First-principles data

Calculations on Ni3P (space group No. 182) with PBE yield a density of states within about 0.2 eV of the Fermi energy of 0.430 states/eV per atom.
Calculations on YCu5O8Cl (space group Immm) (double counting: fixed, kelvin: 600) with PBEsol+DMFT at 600 K with a fixed double counting yield a percentage of magnetic-ion-derived states at the poorer edge of the DMFT gap Eg, reported as 0 if Eg is zero or set by a wide band of 0.0 %.
With PBE, we obtain for LiBr (space group No. 194) a low-frequency dielectric constant of 14.2. Measurements on LiBr (Fm-3m) find a static permittivity of 13.25 (tabulated).
Calculations on Pt2Al3 (space group P-3m1) (-3% biaxial strain in the (0001) plane) with PBEsol yield a calculated Eg of 0.00 eV.